formula & space group & system & lab value & theory & result \\
\hline
Bi2Ge2PoTe4 & R3m & - & - & r²SCAN+D4, harmonic & band-edge frequency ratio f_upper/f_lower of the first phononic bandgap calculated with r2SCAN (1 if no gap exists) 1; ZPVE (r²SCAN) 15.6 meV/atom; entropy of lattice vibrations at 298 K at the r2SCAN level 450.0 J/(mol K) \\
Hf4Ni4SnGe3 & P-43m & - & - & PET-OMAD-S (machine-learned potential) & average linear thermal expansion coefficient at 300 K 8.032 ppm/°C; Grüneisen parameter at 300 K 1.456; isobaric heat capacity at 300 K 284.2 J/(mol K); third-law entropy at 298.15 K 385.4 J/(mol K) \\
CsCl-type LiAg & - & - & - & PET-OMAD-S (machine-learned potential) & average linear thermal expansion coefficient at 300 K 34.06 ppm/°C; Grüneisen parameter at 300 K 1.992; isobaric heat capacity at 300 K 47.16 J/(mol K); third-law entropy at 298.15 K 67.10 J/(mol K) \\
ScBC & P63/mmc & - & - & r²SCAN, quasi-harmonic to first order, at constant pressure & heat capacity at constant pressure at 300 K (r2SCAN) 46.2 J/(mol K) \\
CsRbPdC2 & P3m1 & - & - & DFT (PBEsol) & average linear thermal expansion coefficient at 300 K 20.28 ppm/°C; Grüneisen parameter at 300 K 1.177; isobaric heat capacity at 300 K 107.95 J/(mol K); third-law entropy at 298.15 K 187.80 J/(mol K) \\
Ca3Y6Cu5Si5 & P-6m2 & element: Ca & - & a learned potential, harmonic, at constant volume, on a structure that the potential relaxed and DFT didn't & MLIP harmonic C_V(298 K) 443 J/(mol K) \\
epsilon-cobalt monosilicide (CoSi) & - & - & linear thermal expansion coefficient = 11.1 10⁻⁶/K (293 to 1073 K), heat capacity = 44.335 J/(mol K) (298.15 K), standard entropy = 42.7 J/(mol K) (298 K) & PET-OMAD-S (machine-learned potential) & lowest zone-center optical phonon frequency (negative if imaginary) 183.9 cm⁻¹; average linear thermal expansion coefficient at 300 K 8.800 ppm/°C; Grüneisen parameter at 300 K 1.788; isobaric heat capacity at 300 K 43.00 J/(mol K); third-law entropy at 298.15 K 41.18 J/(mol K) \\
LaNi4Sb4 & Cmcm & element: La & - & a learned potential, harmonic, on a structure that the potential relaxed and DFT didn't & first phononic band gap edge ratio from a machine-learned interatomic potential (upper/lower, 1 when there is no gap) 1.03; vibrational zero-point energy calculated with a machine learning force field 25.6 meV/atom; MLIP vibrational entropy S_vib at 298 K 349.2 J/(mol K); lanthanum phonon band centre from a machine-learned interatomic potential 108 cm⁻¹; MLIP-predicted per-axis RMS thermal displacement of La atoms at 298 K 0.089 Å \\
aluminum nitride (AlN) & F-43m & - & AlN (P63mc): linear thermal expansion coefficient = 4.2 10⁻⁶/K (293 to 473 K), heat capacity = 30.2 J/(mol K) (300 K, tabulated as constant-volume specific heat), standard entropy = 20.2 J/(mol K) (single crystal, 298 K) & DFT (PBEsol) & average linear thermal expansion coefficient at 300 K 3.092 ppm/°C; Grüneisen parameter at 300 K 0.776; isobaric heat capacity at 300 K 30.58 J/(mol K); third-law entropy at 298.15 K 20.60 J/(mol K) \\
FeNbO4 & C2/m & - & - & PET-OMat, quasi-harmonic to first order, at constant pressure (on a structure that the potential relaxed and DFT didn't) & MLIP-predicted specific heat at constant pressure at 300 K 115.8 J/(mol K) \\
BGaAs2 & P-4m2 & - & - & PET-OMAD-S (machine-learned potential) & third-law entropy at 298.15 K 101.76 J/(mol K) \\
RuCoSi2 & P4/mmm & - & - & DFT (PBEsol) & third-law entropy at 298.15 K 102.80 J/(mol K) \\
NaCa4LaN2 & R-3m & - & - & PET-MAD, harmonic, on a structure that the potential relaxed and DFT didn't & first phononic band gap edge ratio from a machine-learned interatomic potential (upper/lower, 1 when there is no gap) 1.08; vibrational zero-point energy calculated with a machine learning force field 34.6 meV/atom; MLIP vibrational entropy S_vib at 298 K 256.0 J/(mol K) \\
BaFeSi2O6 & C2/c & element: Fe & - & PET-OMat, harmonic, on a structure that the potential relaxed and DFT didn't & first phononic band gap edge ratio from a machine-learned interatomic potential (upper/lower, 1 when there is no gap) 1.08; vibrational zero-point energy calculated with a machine learning force field 77.3 meV/atom; MLIP vibrational entropy S_vib at 298 K 193 J/(mol K); iron phonon band centre from a machine-learned interatomic potential 174 cm⁻¹; mean force constant ⟨F⟩ of iron calculated with a machine-learning interatomic potential 121 N/m \\
C49 hafnium disilicide (HfSi2) & - & - & linear thermal expansion coefficient = 8.6 10⁻⁶/K (298 K), heat capacity = 66.53 J/(mol K) (298.15 K) & PET-OMAD-S (machine-learned potential) & lowest zone-center optical phonon frequency (negative if imaginary) 115.2 cm⁻¹; average linear thermal expansion coefficient at 300 K 8.764 ppm/°C; Grüneisen parameter at 300 K 1.494; isobaric heat capacity at 300 K 66.93 J/(mol K); third-law entropy at 298.15 K 76.92 J/(mol K) \\
Li3(N3)Br2 & C2/m & element: Li & - & PET-MAD, harmonic, on a structure that the potential relaxed and DFT didn't & first phononic band gap edge ratio from a machine-learned interatomic potential (upper/lower, 1 when there is no gap) 1.5; vibrational zero-point energy calculated with a machine learning force field 65.6 meV/atom; MLIP vibrational entropy S_vib at 298 K 223.2 J/(mol K); lithium phonon band centre from a machine-learned interatomic potential 238 cm⁻¹; mean force constant ⟨F⟩ of lithium calculated with a machine-learning interatomic potential 26 N/m \\
YPbS2 & P4/mmm & - & - & DFT (PBEsol) & average linear thermal expansion coefficient at 300 K 16.04 ppm/°C; Grüneisen parameter at 300 K 2.072; isobaric heat capacity at 300 K 99.44 J/(mol K); third-law entropy at 298.15 K 157.52 J/(mol K) \\
TlCuSb2Te4 & R-3m & temperature: 600 & - & PET-OMAD, anharmonic (SCPH), on a structure that the potential relaxed and DFT didn't & vibrational entropy at 600 K from SCPH with a machine-learning potential 542.4 J/(mol K); onset temperature of phonon stability (SCPH, ML potential) 0.0 K; σ^A (600 K, SCPH, MLIP, no zero-point motion) 0.53 \\
Ni(OH)2 & Cm & - & Ni(OH)2 (P-3m1): heat capacity = 82 J/(mol K) (298.15 K, low-temperature calorimetry); Ni(OH)2 (P-3m1): standard entropy = 79.5 J/(mol K) (298 K) & harmonic phonons (r²SCAN, with PBEsol+U's Born charges) & band-edge frequency ratio f_upper/f_lower of the first phononic bandgap calculated with r2SCAN (1 if no gap exists) 1.22; ZPVE (r²SCAN) 167.3 meV/atom; entropy of lattice vibrations at 298 K at the r2SCAN level 64.0 J/(mol K); r²SCAN-calculated harmonic lattice heat capacity C_v at 298 K 71.0 J/(mol K) \\
Be2ScF7 & Pa-3 & temperature: 300 & - & self-consistent phonons (a learned potential corrected by r²SCAN, on DFT's structure as the potential relaxed it when warm) & vibrational entropy at 300 K from SCPH with an r2SCAN-corrected machine-learning potential 207 J/(mol K); dynamical stabilization temperature (SCPH, r2SCAN-corrected potential) 320 K; anharmonicity measure σ^A at 300 K without zero-point motion (SCPH, r2SCAN-corrected potential) 0.27 \\
KSnSb & P63mc & - & - & DFT (PBEsol) & lowest zone-center optical phonon frequency (negative if imaginary) 29.61 cm⁻¹; average linear thermal expansion coefficient at 300 K 18.78 ppm/°C; α_⊥c(300 K) 8.828 ppm/°C; linear thermal expansivity along c at 300 K 38.69 ppm/°C; Grüneisen parameter at 300 K 1.146; isobaric heat capacity at 300 K 74.55 J/(mol K) \\
Gd3Co7Ni2B6 & Cmmm & - & - & PBEsol, quasi-harmonic to first order, at constant pressure, with the electrons' part, if any & PBEsol specific heat at constant pressure at 300 K 383 J/(mol K) \\
Li5Cu3Co2O10 & C2/m & - & - & harmonic phonons (r²SCAN+U, with PBEsol+U's Born charges) & high-to-low edge ratio of the lowest vibrational band gap in r2SCAN with a Hubbard U correction (1 if no gap exists) 1; zero-point vibrational energy (ZPVE) calculated with r2SCAN+U 72.3 meV/atom; vibrational contribution to the entropy at T = 298 K from r2SCAN with a Hubbard U correction 292 J/(mol K); r2SCAN+U harmonic constant-volume heat capacity at 298 K 370 J/(mol K) \\
copper (Cu) & - & at 1.5 GPa & Cu (Fm-3m) at ambient pressure: linear thermal expansion coefficient = 16.5 10⁻⁶/K (298 K, CRC Handbook value), heat capacity = 24.5 J/(mol K) (300 K); Cu (fcc, Fm-3m) at ambient pressure: Grüneisen parameter = 2; Cu (native copper, Fm-3m) at ambient pressure: standard entropy = 33.15 J/(mol K) (298 K) & PET-OMAD-S (machine-learned potential) & average linear thermal expansion coefficient at 300 K 15.03 ppm/°C; Grüneisen parameter at 300 K 2.061; isobaric heat capacity at 300 K 24.09 J/(mol K); third-law entropy at 298.15 K 31.35 J/(mol K) \\